With PBEsol, we obtain for rhombohedral ZnHg3S2Te2 [R3m, rhombohedral] (in the CdHg3S2Te2 lattice) a lowest optical phonon frequency at Γ (imaginary shown as negative) of 21.51 cm⁻¹.
With r2SCAN, we obtain for tetragonal Ti4Co5Al [P4/mmm, tetragonal] a resistivity × MFP, worst axis of 20.6 ×10⁻¹⁶ Ω m² and a current spin polarisation P of 66 %.
Calculations on orthorhombic Sr7Ge3N2 [Cmmm, orthorhombic] with r2SCAN yield a Ge 4s orbital occupancy per atom of 1.7, a Ge 4s-band center vs. E_F (occupied states) of -7.39 eV, a Ge 4p orbital occupancy per atom of 3.8, a Ge 4p-band center vs. E_F (occupied states) of -1.19 eV, a N 2p orbital occupancy per atom of 4.9 and a N 2p-band center vs. E_F (occupied states) of -1.47 eV.
With r2SCAN+U, we obtain for clinopyroxene SrCoGe2O6 a bulk modulus B_0 of 109 GPa.
Calculations on a Co-for-Mg substitution in trigonal MgGeTeO6 [P-31c, trigonal] with r2SCAN with HSE06 band edges yield a free-to-bound emission linewidth at 300 K (electron capture in charge state +1) of 0.56 eV.
Calculations on Pd2NbGa [P4/mmm] with r2SCAN yield an average volume per atom of 15.2 Å^3/atom.
Calculations on monoclinic CuNpO4 [P2_1/c, monoclinic] with r2SCAN+U yield an average volume per atom of 12.9 Å^3/atom.
With r2SCAN, we obtain for Sc6Ag5In [Cmmm] a hyperbolic spectral bandwidth Δ(ħω) of 0.00 eV and an average interband ε₂ between 800 and 2500 nm of 18.
With r2SCAN, we obtain for monoclinic K3Tb(PO4)2 [P2_1/m, monoclinic] an average volume per atom of 13.9 Å^3/atom. Experiment gives it a volume of 14.01 Å³/atom (293 K, diffraction).
With HSE06 + spin-orbit coupling, we obtain for hole-type charge carriers in monoclinic ZrTe5 [Cm, monoclinic] a thermopower at 300 K for a doping level of 1e+18 cm⁻³ of 418 μV/K, a thermopower at 300 K for a doping level of 1e+19 cm⁻³ of 236 μV/K, a thermopower at 300 K for a doping level of 1e+20 cm⁻³ of 87 μV/K and a thermopower at 300 K for a doping level of 1e+21 cm⁻³ of 23 μV/K.
With HSE06, we obtain for monoclinic Rb3AgNi2F9 [C2/m, monoclinic] a theoretical E_g of 1.95 eV.
With r2SCAN, we obtain for tetragonal AlB3N4 [P-4m2, tetragonal] (uniaxial strain ∥ [110]: -1.5%) a lowest optical phonon frequency at Γ (imaginary shown as negative) of 290.4 cm⁻¹, an orientation-averaged phonon thermal conductivity at 300 K of 241.9 W/(m K), a lattice thermal conductivity κ_⊥ (normal to c) at 300 K of 282.5 W/(m K), a κ_L,c(300 K) of 160.6 W/(m K) and a mean κ_lat of the monoisotopic crystal at T = 300 K of 271.7 W/(m K).
With r2SCAN, we obtain for tetragonal RbMnRuAs2 [I-4m2, tetragonal] a volume-normalized absorption cross section of a small nanosphere in water (400–700 nm) of 16 μm²/μm³ and a volume-normalized absorption cross section of a small nanosphere in water (700–1350 nm) of 6.5 μm²/μm³.
Calculations on tetragonal CaPd2Al9 [I4_1/amd, tetragonal] with r2SCAN yield a resistivity × MFP, worst axis of 27.7 ×10⁻¹⁶ Ω m².
With r2SCAN, we obtain for a Ca-for-Mg substitution (site 2 of 2) in rhombohedral Mg2ScWO6 [R3, rhombohedral] (1 in every 8 substituted) a density of states N(E) averaged over approximately E_F ± 0.4 eV of 0.546 states/eV per atom.
Calculations on CaAuZn3 [I4mm] with LDA yield a density of states N(E) averaged over approximately E_F ± 0.2 eV of 0.461 states/eV per atom.
Calculations on trigonal InGa3Sb2As2 [P3m1, trigonal] (uniaxial strain ∥ [1-100]: +2.4%) with PBEsol yield a ΔE vs. the undeformed cell of 3.681 meV per atom and a uniaxial tensile stress (negative in compression) of 1.811 GPa.
Calculations on monoclinic CuSeO4 [C2/c, monoclinic] with r2SCAN yield a J_s of 0.14 T.
With r2SCAN, we obtain for rhombohedral MgZnIn2 [R3m, rhombohedral] a ΔH_f of 0.02 eV/atom.
With r2SCAN, we obtain for orthorhombic HfZrPtCu [Amm2, orthorhombic] a V_zz(Zr) of -4.06 ×10²¹ V/m² and an electric field gradient asymmetry η at the zirconium nucleus of 0.50.
With r2SCAN+rVV10, we obtain for triclinic Li2TeO3 [P-1, triclinic] a shortest Te–O distance of 1.86 Å and a shortest Li–O distance of 1.92 Å.
Calculations on hexagonal ZnSc2Ga2O7 [P6_3mc, hexagonal] with HSE06 yield a bulk modulus calculated with the HSE06 hybrid functional of 192 GPa, a shear modulus calculated with the HSE06 hybrid functional of 80 GPa and a HSE06 Young's modulus of 212 GPa.
With HSE06+BSE, we obtain for triclinic RbKH2S2O6 [P1, triclinic] (uniaxial strain ∥ [001]: -1.5%) an E_b^exc of the direct-exciton ground state of 2.259 eV, an E_opt (first bright exciton) of 4.446 eV and a n_BSE(589 nm) of 1.685.
Calculations on Rb2KNpF6 [P21/c] with r2SCAN shifted to the HSE06 gap yield a zero-frequency electronic refractive index of 1.46, an ε_inf of 2.13, an index of refraction n for 589 nm light of 1.47, a long-wavelength birefringence of 0.026, a Δn at 589 nm of 0.033 and a photon energy at which the direct absorption coefficient reaches 1 μm⁻¹ of 4.56 eV.
Calculations on cubic VNb [Fd-3m, cubic] (in the TaNb lattice) with LDA (remark: doubtful) yield a highest spin magnetic moment among all atomic sites of 0.000 μ_B.
With r2SCAN, we obtain for trigonal Y2ScZn3 [P-3m1, trigonal] a wavelength at the reflectance minimum of 400 nm and a reflectance at the dip of 45 %.
Calculations on monoclinic Ca2RhGa6 [C2/m, monoclinic] with r2SCAN yield an interband imaginary permittivity ε″ at 3 eV of 15 and an interband imaginary permittivity ε″ at 5 eV of 6.6.
With r2SCAN+U, with HSE06's ε∞, we obtain for orthorhombic HoFeO3 a static dielectric constant ε_0 of 23.5.
Calculations on hole-type charge carriers in laurionite-type Sr(OH)I with HSE06 + spin-orbit coupling yield a thermopower at 300 K for a doping level of 1e+18 cm⁻³ of 678 μV/K, a thermopower at 300 K for a doping level of 1e+19 cm⁻³ of 479 μV/K, a thermopower at 300 K for a doping level of 1e+20 cm⁻³ of 282 μV/K and a thermopower at 300 K for a doping level of 1e+21 cm⁻³ of 82 μV/K.
With r2SCAN+rVV10, we obtain for Im-3m Ta(110) on P-4m2 CdZnTe2(100) [zincblende (110)] (remark: this method failed a lab check: work of separation) an ideal work of separation of 2.04 J/m².
With r2SCAN+rVV10, we obtain for C15H10N4 [P-1] an average volume per atom of 10.7 Å^3/atom.
Calculations on α-Pt2Si with r2SCAN yield a total e–ph coupling constant of 0.26, a Σλ_ν/λ for the three lowest phonon branches (ν = 1–3) of 72 %, a critical temperature for superconductivity of 0.00 K, a T_c (anisotropic) of 0.26 K, a phonon-enhanced Sommerfeld coefficient of 2.1 mJ/(K² mol of formula units) and a total DOS at the Fermi level (both spins) of 0.24 per eV per atom.